Measured properties

CrSiTe3 (rhombohedral layered, R-3, hexagonal axes, 30 atoms per cell, hexagonal setting, X-ray diffraction) | experimental | unit cell volume 818 Å³
C7H14NO2 (P-1, Z = 2, 296 K, diffraction) | experimental | unit cell volume 414.8 Å³
H8C2BrN (C2/c, 96 atoms per cell, diffraction) | experimental | unit cell volume 1011 Å³
Ba3MgTa2O9 (trigonal, P-3m1, Z = 1) | experimental | unit cell volume 204.6 Å³
TmH2 (Fm-3m, 12 atoms per cell) | experimental | unit cell volume 131.9 Å³
CsPSO2 (P21/c, 60 atoms per cell, diffraction) | experimental | unit cell volume 1422 Å³
MgH4C2O6 (Fddd, Z = 8, 290 K, diffraction) | experimental | unit cell volume 1054 Å³
Ir3Si (SeTl type, I4/mcm, Z = 4) | experimental | unit cell volume 216.4 Å³
DyAs (NaCl type, Fm-3m, 8 atoms per cell) | experimental | unit cell volume 194.5 Å³
Ca2ZnN2 (I4/mmm, 10 atoms per cell, diffraction) | experimental | unit cell volume 162.6 Å³
Sr11Sb10 (I4/mmm, Z = 4, 130 K, diffraction) | experimental | unit cell volume 2802 Å³
Li2SnH10O8 (P21/c, 42 atoms per cell, 100 K, diffraction) | experimental | unit cell volume 337.8 Å³